According to MACE-MPA-0 (machine-learned potential), BaSrYFeO6 [F-43m] has a volume of 14.1 Å3/atom.

According to r2SCAN-L, the Pt-In compound Pt3In [No. 65] has a volume of 16.7 Å3/atom. As measured, Pt3In (Pm-3m) has a volume of 15.86 Å³/atom (diffraction).

At the r²SCAN level, Na3HoSi2O7 [No. 176] shows a volume of 13.4 Å3/atom. As measured, it has a volume of 13.59 Å³/atom (294 K, diffraction).

According to r2SCAN+U, a substitutionally disordered alloy of Fe1.5Ga0.5O3 [No. 167] has a volume of 10.0 Å3/atom.

According to r2SCAN+rVV10, Mg2CdS3 [Cc] has a volume of 23.2 Å3/atom.

According to r²SCAN, the cesium magnesium chromium hydride Cs2MgCrH6 [No. 164] has a volume of 17.6 Å3/atom.

According to r²SCAN, ordered Cs0.5K0.5S [No. 189] has a volume of 35.8 Å3/atom.

According to SOGGA, MgLa2ZrO6 [R-3] has a volume of 12.9 Å3/atom.